Computed values

With DFT (r2SCAN), we obtain for orthorhombic Mo2NiB2 a bulk modulus of 315 GPa. With DFT-PBE, we obtain for rhombohedral NaN3 a bulk modulus of 25 GPa. As measured, NaN3 (C2/m) has a bulk modulus of 17.56 GPa (equation of state). With DFT-PBEsol, we obtain for Rb4IF3 [Pm-3m, #221] a bulk modulus of 16 GPa. Calculations on Hf2Au [I4/mmm, #139] with DFT-PBEsol yield a bulk modulus of 148 GPa. With r²SCAN+rVV10, we obtain for Li2WO4-IV [C2/c, #15] a bulk modulus of 85 GPa. With DFT-PBEsol, we obtain for NbTa2 [P-3m1, #164] a bulk modulus of 199 GPa. Calculations on SrCd2Ge2 [I4/mmm] with DFT-PBEsol yield a bulk modulus of 55 GPa. With PET-OMAD-S (machine-learned potential), we obtain for BaScGeH [P-6m2, #187] a bulk modulus of 46 GPa. Calculations on Th2BeSiC [R3m] (no spin) with DFT (r2SCAN) yield a bulk modulus of 123 GPa. With DFT (r2SCAN), we obtain for TiCuAl [Imma] a bulk modulus of 134 GPa. Calculations on Hg3CrO6 [P-1, #2] with r²SCAN+rVV10 yield a bulk modulus of 54 GPa. With DFT-PBEsol, we obtain for Zn2STe [P-4m2, #115] a bulk modulus of 62 GPa. With PET-OMAD-S (machine-learned potential), we obtain for TaHfC2 [P-3m1, #164] a bulk modulus of 253 GPa. Calculations on YRu2B2 [Fddd, #70] with DFT (r2SCAN) yield a bulk modulus of 191 GPa. Calculations on CuRh3 [Pm-3m, #221] with PET-OMAD-S (machine-learned potential) yield a bulk modulus of 247 GPa. Calculations on TiPdSi [P4/nmm] with DFT-PBEsol yield a bulk modulus of 153 GPa.